First-principles data

| formula | symmetry | experiment | method | remark | result |
|---|---|---|---|---|---|
| tetragonal MgNiO2 | P4/mmm | - | r2SCAN+U | - | maximum local moment m_max 1.65 μB; volume magnetization μ0M 0.00 T; energetic preference for ferromagnetism over the lowest-lying alternative ordering -129 meV per magnetic atom |
| orthorhombic ThMn3Al2 | Cmmm | - | r²SCAN | - | maximum local moment m_max 3.51 μB; volume magnetization μ0M 0.37 T; abs((N_↑ − N_↓)/(N_↑ + N_↓)) at EF 7 %; energetic preference for ferromagnetism over the lowest-lying alternative ordering -105 meV per magnetic atom |
| monoclinic CaLaTiWO6 | Pc | - | r2SCAN+U | - | maximum local moment m_max 1.35 μB; volume magnetization μ0M 0.00 T; energetic preference for ferromagnetism over the lowest-lying alternative ordering -31 meV per magnetic atom |
| monoclinic CrVO4 | Cc | CrVO4 (Cmcm): ordered moment 2.1 μB (for Cr, 4.2 K) | HSE | - | maximum local moment m_max 2.41 μB; volume magnetization μ0M 0.58 T; energetic preference for ferromagnetism over the lowest-lying alternative ordering 3 meV per magnetic atom |
| NiIn15Se16S8 | Cm | - | r2SCAN+rVV10 | - | maximum local moment m_max 1.46 μB; volume magnetization μ0M 0.00 T; energetic preference for ferromagnetism over the lowest-lying alternative ordering -4 meV per magnetic atom |
| orthorhombic Cs2CrTe2 | Ibam | - | r²SCAN | the magnetic order is undecided | maximum local moment m_max 3.72 μB; volume magnetization μ0M 0.21 T; energetic preference for ferromagnetism over the lowest-lying alternative ordering 4 meV per magnetic atom |
| orthorhombic CuSiO3 | Pbam | - | r2SCAN+U | the magnetic order is undecided | maximum local moment m_max 0.74 μB; volume magnetization μ0M 0.00 T; energetic preference for ferromagnetism over the lowest-lying alternative ordering -0.4 meV per magnetic atom |
| orthorhombic MnCoP2 | Pmc2_1 | - | r²SCAN | - | maximum local moment m_max 1.79 μB; volume magnetization μ0M 0.00 T; abs((N_↑ − N_↓)/(N_↑ + N_↓)) at EF 0.00 %; energetic preference for ferromagnetism over the lowest-lying alternative ordering -6 meV per magnetic atom |
| monoclinic Ba3FeTiN4 | P2_1/m | - | r²SCAN | - | maximum local moment m_max 2.72 μB; volume magnetization μ0M 0.00 T; energetic preference for ferromagnetism over the lowest-lying alternative ordering -31 meV per magnetic atom |
| monoclinic Sr5Mn2N6 | C2/c | - | r²SCAN | - | maximum local moment m_max 1.83 μB; volume magnetization μ0M 0.00 T; energetic preference for ferromagnetism over the lowest-lying alternative ordering -3 meV per magnetic atom |
| tetragonal LuMn2Al4 | I4/mmm | - | r²SCAN | - | maximum local moment m_max 3.09 μB; volume magnetization μ0M 0.00 T; abs((N_↑ − N_↓)/(N_↑ + N_↓)) at EF 0.00 %; energetic preference for ferromagnetism over the lowest-lying alternative ordering -42 meV per magnetic atom |
| triclinic K2BaNi3O6 | P-1 | - | r2SCAN+U | - | maximum local moment m_max 1.60 μB; volume magnetization μ0M 0.00 T; energetic preference for ferromagnetism over the lowest-lying alternative ordering -13 meV per magnetic atom |
| triclinic NiAl3O6 | P1 | - | r2SCAN+U | - | maximum local moment m_max 1.00 μB; volume magnetization μ0M 0.13 T; energetic preference for ferromagnetism over the lowest-lying alternative ordering 1 meV per magnetic atom |
| rhombohedral Fe3Co3Si2 | R3m | Fe1.5Co1.5Si (alloy, Fm-3m): saturation moment per atom 1.405 μB (1.8 K, SQUID magnetometry) | r²SCAN | - | maximum local moment m_max 2.96 μB; volume magnetization μ0M 1.48 T; abs((N_↑ − N_↓)/(N_↑ + N_↓)) at EF 100 %; energetic preference for ferromagnetism over the lowest-lying alternative ordering 87 meV per magnetic atom |
| Y2RuO5 | I4/m | - | r²SCAN | - | maximum local moment m_max 0.79 μB; volume magnetization μ0M 0.00 T; energetic preference for ferromagnetism over the lowest-lying alternative ordering -87.9 meV per magnetic atom |
| MnGeSi2N5 | P21/m | - | r²SCAN | - | maximum local moment m_max 3.17 μB; volume magnetization μ0M 0.00 T; energetic preference for ferromagnetism over the lowest-lying alternative ordering -104 meV per magnetic atom |